DFT results

At the r²SCAN level, the (100) surface of LiGa2 (Cmmm) shows a WF of 3.77 eV.
According to r²SCAN, the Pt₃Ag–Al₂O₃ interface (remark: a learned potential made the glass) has a Φ_m,vac (separated metal slab) of 4.45 eV and a work of separation with slabs frozen at the interface geometry of 1.06 J/m².
According to HSE, interstitial Mg in amorphous Y₄₀O₆₀ (⟨…⟩ over sites) (remark: this method missed its lab check; a learned potential made the glass) has an unrelaxed charge transition level from E_VBM, 0 → +1 in the 0 geometry of 3.04 eV and an energy separation from the vertical 0 → +1 level up to the conduction band edge of 2.13 eV.
At the r2SCAN + SOC level, FeAu₄ (No. 139) shows a MAE/V of 0.82 MJ/m³, an E_MAE of 0.42 meV per magnetic atom, a magnetocrystalline anisotropy field μ₀H_A of 4.6 T, a magnetic hardness parameter κ of 2.28, an upper bound on (BH)_max of 40 kJ/m³ and a spin magnetisation of 0.45 T. In the lab, FeAu4 (alloy, Fm-3m) shows a saturation moment per atom of 0.52 μB (saturation magnetisation at 5 K).
According to r2SCAN+rVV10, the hexagonal Ti(0001)/spinel Mg₂GeO₄(111) interface has a shortest interatomic distance across the interface of 1.90 Å and an interface dipole Δ of -1.21 eV.
At the GGA-PBEsol level, Ti₄CSb₂P (No. 164) shows a ΔH_f of -0.82 eV per atom.
According to r2SCAN+rVV10, 3R-TaS₂ (-0.5% (0001) biaxial strain) has a calculated band gap of 0.00 eV.
According to TASK, Nb₅Ni (No. 123) has a calculated band gap of 0.00 eV.
At the HSE06+BSE level, KAlO2 (I-42d) shows a binding energy of the lowest zero-momentum exciton of 0.784 eV and a refractive index at 589 nm including excitonic effects of 1.711. As measured, KAlO2 (cubic, Fd-3m) has a refractive index of 1.603 (single crystal, at 589 nm).
According to r2SCAN+rVV10 shifted to the HSE06 gap, CsPrHgSe3 (Cmcm) (remark: 4f levels left out) has a calculated offset of the absorption onset above the band gap of 0.10 eV, a lowest photon energy with direct absorption coefficient α_dir ≥ 10 μm⁻¹ of 3.15 eV, an optical absorption coefficient for vertical transitions at a wavelength of 589 nm of 0.00 per μm and an ideal solar cell efficiency for a 0.5 μm thick absorber with direct absorption only of 15.2 %.
According to r2SCAN+rVV10 shifted to the HSE06 gap, Rb5GeP3 (Pnma) has a refractive index along the a axis at 589 nm of 3.12, a real part of the refractive index for E ∥ b at 589 nm of 2.26 and a c-axis refractive index at 589 nm of 3.17.
At the r²SCAN level, CaEuIn (No. 62) shows a mass per unit volume of 5.13 g/cc, a cohesive energy per atom of 2.68 eV per atom and a density of states at the Fermi level of 0.554 per eV per atom.
At the r²SCAN level, the (001) surface of Ta3W4 (I4/mmm) (11.3 Å film) shows a surface energy per unit area of 3.48 J/m².
At the revPBE+D3 level, antifluorite Be₂B shows a ΔH_f of 0.07 eV per atom. As measured, it has a formation enthalpy of -16.7 kcal/mol (298 K).
According to r²SCAN, La₂Ru₃IrGe₄ (No. 115) has an Ir 5d PDOS per atom integrated over occupied states of 8.0, a normalized first moment of the occupied Ir 5d projected density of states about E_F of -3.16 eV, a Ge 4s PDOS per atom integrated over occupied states of 1.3, a normalized first moment of the occupied Ge 4s projected density of states about E_F of -9.33 eV, a Ge 4p PDOS per atom integrated over occupied states of 2.7 and a normalized first moment of the occupied Ge 4p projected density of states about E_F of -3.55 eV.
According to r2SCAN+rVV10, IrPt₃Ag₄As (No. 38) has an energy relative to the most stable decomposition products of 149 meV per atom and a density of states at the Fermi level of 0.40 per eV per atom.
At the r2SCAN+rVV10 with HSE06 band edges level, In replacing Cd in ordered Mg₀.₄Cd₀.₆Se (No. 119) (Wyckoff site 4e at 0, 0, 0.2, growth conditions giving the lowest defect formation energy) shows a ΔH_f (E_F = E_VBM + E_g/2) of -0.34 eV.
At the r²SCAN level, Ru2NiSi2 (I4mm) (remark: doubtful: the average over energy may be far from the value at the Fermi level itself, and can even change the other way) shows an electronic density of states near the Fermi level (within about 0.2 eV) of 0.741 states/eV per atom.
At the r2SCAN+rVV10 with HSE06 band edges level, a Mg-on-Hg antisite in MgHg₂S₃ (No. 44) (in the growth regime where the defect forms most readily) shows a ΔH_f (E_F = E_VBM + E_g/2) of 0.01 eV.
According to the bands' velocities (r2SCAN, with PBEsol's spin-orbit correction), Y₃Te₄ (No. 65) has an ω_p (r2SCAN + SOC correction, if any) of 3.23 eV.
At the r²SCAN level, Ag₂CdGeS₄ (No. 121) shows an electronic contribution to the dielectric constant of 6.54, an ionic dielectric constant ε_ion of 3.07, a n of 2.56, a Δn of 0.066, an optical reflectivity at photon energies below E_g of 0.192 and an electronic dipole polarizability of 28.5 Å³ per formula unit.
At the r²SCAN level, a (001)-oriented surface of Sc₃Ag₄ (No. 139) (terminated by Sc over Ag, Ag, Sc and Ag) shows a magnetization integrated within the sphere around each topmost Sc atom of 0.05 μ_B.
At the r²SCAN level, CoMnN2 (I-42d) shows an interband part of Im ε(ω) at a photon energy of 0.5 eV of 71, an interband part of Im ε(ω) at a photon energy of 0.75 eV of 36, an interband part of Im ε(ω) at a photon energy of 1 eV of 20, an interband part of Im ε(ω) at a photon energy of 1.25 eV of 25, an interband part of Im ε(ω) at a photon energy of 1.5 eV of 24 and an interband part of Im ε(ω) at a photon energy of 2 eV of 20.
At the HSE06 + SOC level, Ba₂ZnZrS₅ (No. 36) shows an intrinsic a-axis conductivity per unit relaxation time (σ_a/τ) at T = 900 K of 0.00028 ×10¹⁸ per Ω m s, a b-axis electrical conductivity per relaxation time σ/τ of the undoped material at 900 K of 2.3e-05 ×10¹⁸ per Ω m s and a c-axis electrical conductivity per relaxation time σ/τ of the undoped material at 900 K of 9.2e-05 ×10¹⁸ per Ω m s.
According to r²SCAN, Ta₂Ni₃Ge (No. 194) has a 450 nm reflectance of 52 %, a 550 nm reflectance of 54 %, a 633 nm reflectance of 55 % and a 650 nm reflectance of 55 %.
At the r²SCAN level, a (331)-oriented surface of PdIn₂ (No. 225) shows a WF of 4.26 eV.
At the r²SCAN level, Ca₃Pd₂Ga₃Ge (No. 189) shows a main component V_zz of the EFG tensor at Ca of -1.14 ×10²¹ V/m², an EFG asymmetry parameter η at the Ca site of 0.97, a Ca quadrupolar coupling constant C_Q (absolute value) of 1.13 MHz, a maximum calcium nuclear quadrupole resonance (NQR) frequency of 0.217 MHz, a main component V_zz of the EFG tensor at Pd of 13.5 ×10²¹ V/m² and an EFG asymmetry parameter η at the Pd site of 0.00.
At the r²SCAN level, Zr₅Sb₃S (No. 193) shows a NN Zr–S separation of 2.61 Å and a NN Zr–Sb separation of 2.95 Å.
According to r²SCAN, half-Heusler YPtSb (300 K) has a κ_lat of 4.2 W m-1 K-1, a lattice contribution to thermal conductivity in the isotopically pure limit of 4.2 W m-1 K-1, a lattice thermal conductivity including grain-boundary scattering (100 nm grains) of 2.6 W m-1 K-1, a lattice thermal diffusivity α_L of 2.5 mm²/s, an isochoric heat capacity per unit volume of 1.68 MJ/(m³ K) and a heat-capacity-weighted anharmonic linewidth-to-frequency ratio in percent of 1.3.
According to r2SCAN+U, SrZnMnF₆ (No. 149) has a hydrostatic pressure coefficient of the energy gap of 2.0 meV/GPa, a calculated hydrostatic deformation potential of the gap (dE_g/dlnV) of -0.14 eV, a calculated logarithmic volume derivative of the minimum direct bandgap of -0.37 eV, a fractional change in magnetic moment per fractional change in volume of 0.00 and a bulk modulus of 69.0 GPa.
According to r²SCAN, Y on Zr's site in amorphous ZrO2 (mean over sites) (remark: the same calculation in HSE06 failed its lab check; a learned potential made the glass) has a trap level E_t − E_v (−/0) of 0.31 eV.
According to r²SCAN, VPd₆Al (No. 123) has a fractional change in magnetic moment per fractional change in volume of 1.93 and a bulk modulus of 186 GPa.